Simulation summary

Sc4PdPt2Zn (space group R-3m) by DFT (r2SCAN) → mean Bader basin volume (Sc) 10.7 Å³, mean Bader basin volume (Pd) 23.1 Å³, mean Bader basin volume (Pt) 28.7 Å³, mean Bader basin volume (Zn) 19.7 Å³
La7SbSe5 (space group #63) by r²SCAN+rVV10 → theoretical band gap with spin-orbit coupling 0.00 eV
stannic fluoride (space group #139) by optB86b-vdW → density 4.83 g/cm³, energy above competing phases -449 meV/atom [experiment: density = 4.78 g/cm³ (tetragonal)]
Ge2N2O (space group Imm2), +1% biaxial strain in the (100) plane by PBEsol+D3(BJ) → electron effective mass 0.33 m_e
Hf3Pd12Al (space group #123) by DFT (r2SCAN) → volume 15.5 Å³/atom
Ba2ZnAs2 (space group #72) by r²SCAN with the gap of HSE06, with independent particles → highest principal long-wave refractive index 3.13, energy of the single oscillator that stands for its dispersion 3.3 eV
MnFe2Al (space group #139) by EV93 → largest spin moment on one atom 2.274 μB
Ti2In (space group #139) by DFT (r2SCAN) → quadrupole coupling size (In) 146 MHz, highest NQR line (In) 24.0 MHz
Sc3Ir7B2 (space group Cmmm) by DFT (r2SCAN) → unscreened plasma energy of free electrons 2.75 eV, least unscreened plasma energy over polarisations 2.16 eV, lowest plasmon 14.56 eV, sunlight absorbed by an opaque piece 46 %, daylight through a 10 nm film 19 %, width of hyperbolic range 0.00 eV
Ba2MnSnO6 (space group Fm-3m), 119Sn Mössbauer spectrum by DFT (r2SCAN) → isomer shift against CaSnO3 or SnO2 (Sn) 0.08 mm/s, quadrupole splitting (Sn) 0.00 mm/s, field gradient Vzz (Sn) 0.012 ×10²¹ V/m², field gradient's asymmetry (Sn) 0.00
RhTeAt (space group #12) by r²SCAN+rVV10 → mean Bader charge (Rh) -0.10 e, mean Bader charge (Te) 0.19 e, mean Bader charge (At) -0.09 e
CaW2O6 (space group #1) by r²SCAN+U → nearest neighbours (W–O) 1.89 Å, nearest neighbours (Ca–O) 2.36 Å
SbO(AsO4) (space group #19), As-site Si by hybrid DFT (HSE06) (remark: further charges may be stable) → transition level above valence band (0/-1) 0.87 eV, transition level below conduction band (0/-1) 3.10 eV
ZrNbMn2 (space group P4/mmm), (110) surface, 4.3 Å film by PBEsol+SOC → work function 4.09 eV
Ni2Hf2Ti3O12 (space group #7) by r²SCAN+U → density 6.44 g/cm³, energy above competing phases 73 meV/atom
TiTaC (space group #2), ion: Cu, by: interstitial, directions: 1 by a learned potential (on structures that it relaxed and DFT didn't) → migration barrier for interstitial Cu along the easiest path, by a learned potential 2.01 eV
Ba2Pd6InAs (space group R-3m) by DFT (r2SCAN) → mean Bader charge (Ba) 1.35 e, mean Bader charge (Pd) -0.50 e, mean Bader charge (In) 0.44 e, mean Bader charge (As) -0.17 e
TmCuB5O10 (space group Ibam) by r²SCAN and HSE06 → highest polar longitudinal frequency 1555 cm-1
C6H9N2O5P (space group #9) by r²SCAN+rVV10 → theoretical least direct gap 3.38 eV
RbAuCl2 (space group #166) by r²SCAN+rVV10 → energy above hull 136 meV/atom, cohesive energy 3.04 eV/atom, density 3.56 g/cm³, formation energy with spin-orbit coupling -1.204 eV/atom
Ti5Ge3 (space group #193) by rVV10 → formation energy -0.61 eV/atom [experiment: formation enthalpy = -558 kJ/mol (by the third law with an estimated entropy, at 298 K, by Knudsen effusion mass spectrometry)]
Na3Ag3As2 (space group #166) by DFT (r2SCAN) → energy above hull 16 meV/atom, cohesive energy 2.55 eV/atom, density 4.85 g/cm³
KAg2F3 (space group Cmc21) by DFT (r2SCAN) → formation energy -1.72 eV/atom
Ti3Al (space group P63/mmc), (10-10) surface, ending in TiAl over 2 Ti by DFT (r2SCAN) → tensile surface stress averaged over directions 2.2 N/m
C19H14F3N3 (space group P-1) by DFT (r2SCAN) → r2SCAN gap without the coupling 2.25 eV
Ba2La4As3N2 (space group I4/mmm) by DFT (PBEsol) → volume 27.3 Å³/atom
ScNbSi (space group #129), (100) surface, 3.8 Å thick layer by r²SCAN+rVV10 → work function 3.41 eV
ordered Ge0.375Si0.625 (space group #160) by hybrid DFT (HSE06) → theoretical band gap 0.95 eV
MgIrO4 (space group #13), (010) surface by DFT (r2SCAN) → adsorption energy of whole H2 in r2SCAN -0.14 eV
C13H13NOSe (space group #2) by r²SCAN+rVV10 → mean Bader charge (C) 0.10 e, mean Bader charge (H) 0.11 e, mean Bader charge (O) -1.19 e, mean Bader charge (N) -1.30 e, mean Bader charge (Se) -0.27 e
ordered Hg0.25Cd0.5Zn0.25Sb (space group #4), temperature: 300 by derived from AMSET without the carriers' screening of phonons (r²SCAN's bands fitted to HSE06's, with spin-orbit coupling), and from the phonons' Boltzmann equation (r²SCAN) → peak figure of merit with holes at 600 K for the lattice scaled from 300 K 1.64
BaTb2ZnO5 (space group #62), T = 300 K by DFT (r2SCAN) → frequency below which heat is carried in 100 nm grains (50%) 59 cm-1, frequency below which heat is carried in 100 nm grains (90%) 216 cm-1